Calculated properties

According to r2SCAN+U, Mn3Ga2O8 (space group C2/m) has an electrons per atom (filled shells, Mn 3d) of 4.9, a band centre from the valence band top (filled shells, Mn 3d) of -3.93 eV, an electrons per atom (filled shells, Ga 4s) of 0.5, a band centre from the valence band top (filled shells, Ga 4s) of -6.58 eV, an electrons per atom (filled shells, Ga 4p) of 0.7 and a band centre from the valence band top (filled shells, Ga 4p) of -4.56 eV.
According to MACE-MPA-0 (machine-learned potential), Nb₄Cu (space group C2/m) has a lowest optical phonon at the zone centre (negative if imaginary) of 91.76 cm⁻¹.
At the HSE level, Mg2AlSbN4 (space group Pmn21) shows a theoretical smallest direct gap of 3.153 eV.
According to r²SCAN, stillwellite-type PrGeBO₅ (space group P3₁) has a rms displacement along one axis at 298 K (Pr) of 0.069 Å, a rms displacement along one axis at 298 K (Ge) of 0.063 Å, a rms displacement along one axis at 298 K (B) of 0.068 Å and a rms displacement along one axis at 298 K (O) of 0.088 Å.
At the r²SCAN level, CrRh3Ir12 (space group P4/mmm) shows a states at the Fermi level per eV per atom of its element (Cr 3d) of 0.68, a states at the Fermi level per eV per atom of its element (Rh 4d) of 0.89 and a states at the Fermi level per eV per atom of its element (Ir 5d) of 0.82.
At the GGA-PBEsol level, corundum-type Mg₄Ta₂O₉ shows a volume of 10.8 Å³ per atom. Experiment gives it a volume of 10.82 Å³/atom (diffraction).
At the r²SCAN level, orthorhombic BaNb₂O₆ (space group C222₁) shows a vibrational free energy (50 K) of 64 meV/atom, a vibrational free energy (100 K) of 62 meV/atom, a vibrational free energy (200 K) of 51 meV/atom, a vibrational free energy (298 K) of 32 meV/atom, a vibrational free energy (600 K) of -60 meV/atom and a vibrational free energy (1000 K) of -239 meV/atom.
At the r²SCAN level, MnCoPtZn (space group F-43m) shows a plasma frequency of 4.13 eV, a rms Fermi velocity of 5.34 ×10⁵ m/s and a resistivity times mean free path of 15.7 ×10⁻¹⁶ Ω m².
According to rMS-RPBEl, Ta₆VMo₅C₂N₆ (space group Cm) (close pair) has a density of states within about 0.4 eV of the Fermi level of 0.444 states/eV per atom.
According to HSE06 + spin-orbit coupling, wurtzite InAs (space group P63mc) has a undoped conductivity over relaxation time (a, 300 K) of 0.00074 ×10¹⁸ per Ω m s, a undoped conductivity over relaxation time (a, 600 K) of 0.073 ×10¹⁸ per Ω m s, a undoped conductivity over relaxation time (a, 900 K) of 0.39 ×10¹⁸ per Ω m s, a undoped conductivity over relaxation time (c, 300 K) of 0.00075 ×10¹⁸ per Ω m s, a undoped conductivity over relaxation time (c, 600 K) of 0.075 ×10¹⁸ per Ω m s and a undoped conductivity over relaxation time (c, 900 K) of 0.42 ×10¹⁸ per Ω m s.
According to r2SCAN+rVV10, Bi(0001)/CaZrO₃(001) (orthorhombic perovskite structure) (remark: this method failed a lab check: a work of adhesion's change between two substrates) has a work of separation of 0.36 J/m², a work of adhesion (at most twice the metal's surface energy) of 0.36 J/m² and a contact angle of 80 degrees.
According to r²SCAN, CaCoGe3 (space group I4mm) has a colour CIELAB (L*) of 78, a colour CIELAB (a*) of 0.00, a colour CIELAB (b*) of -1 and a colour CIELAB (C*) of 1.
According to r²SCAN, CuAgAu₆ (space group P4/mmm) has a states at the Fermi level per eV per atom of its element (Cu 3d) of 0.074, a states at the Fermi level per eV per atom of its element (Ag 4d) of 0.035 and a states at the Fermi level per eV per atom of its element (Au 5d) of 0.095.
At the r²SCAN level, KGe2N3 (space group Cmc21) shows a formation energy of -0.27 eV per atom.
At the GGA-PBEsol level, WGe₅C₆ (space group C222) (at 3 GPa) shows a lowest optical phonon at the zone centre (negative if imaginary) of 134.2 cm⁻¹.
According to r²SCAN, Ba₂SrCu₃O₆ (space group C2/m) (+0.8% biaxial strain in the (100) plane) has a lowest optical phonon at the zone centre (negative if imaginary) of 104.7 cm⁻¹.